Simulation summary

Crystal & Symmetry & Theory & Mean atomic volume [Å³/atom] & experiment \\
\hline
ε-TiO & - & DFT (r2SCAN) & 10 & TiO (Fm-3m): volume 9.89 Å³/atom (diffraction) \\
Sc3OsZn2 & Cmmm & DFT (r2SCAN) & 18 & - \\
TiTaNbIr & F-43m & r2SCAN+SOC & 16 & - \\
TlIn2Br2Cl & I4/mmm & r2SCAN+rVV10 & 34 & - \\